Mn (P4132) | experimental | magnetic order none
Cu2MnSiS4 (Pmn21, of the Mn moments, at 2 K, by neutron diffraction, on a powder, for Mn) | experimental | magnetic order antiferromagnetic